DFT results

## monoclinic AgTiWO6 (space group C2/c)
DFT (r2SCAN) results
distance to the next valence band of its spin: 0.08 eV

## tetragonal SrAg8Ga4 (space group I4/mmm)
DFT (r2SCAN) results
elastic constant (C11): 139 GPa
elastic constant (C12): 52.5 GPa
elastic constant (C13): 58.0 GPa
elastic constant (C33): 137 GPa
elastic constant (C44): 8.9 GPa
elastic constant (C66): 21.9 GPa

## monoclinic K2TlUBr8 (space group P2/m)
r²SCAN+U shifted to the HSE06 gap results
calculated onset above band gap: 0.19 eV
onset of direct absorption at 10 per μm: 1.07 eV
direct absorption at 589 nm: 3.2 per μm
efficiency of an ideal solar cell 0.5 μm thick by direct absorption: 13.8 %

## orthorhombic ordered Mg0.25Cd0.75O (space group Pmmm)
DFT (r2SCAN) results
bulk modulus: 151 GPa

## ZrSi2O6 (space group C2/c), N on O's site, site 8f at 0.12 0.06 0.64
r²SCAN with HSE06 band edges results
zero phonon line (electron capture at charge 0): 4.14 eV

## MgCdF4 (space group I41md)
DFT (PBEsol) results
volume: 13.1 Å³ per atom

## tetragonal Sc2CoCu (space group P4/mmm)
DFT (r2SCAN) results
interband ε2 (3 eV): 10
interband ε2 (5 eV): 6.8

## cubic lanthanum zirconate (space group Fd-3m)
revPBE+D3 results
volume: 14.3 Å³ per atom
lab value: volume 14.26 Å³/atom (diffraction)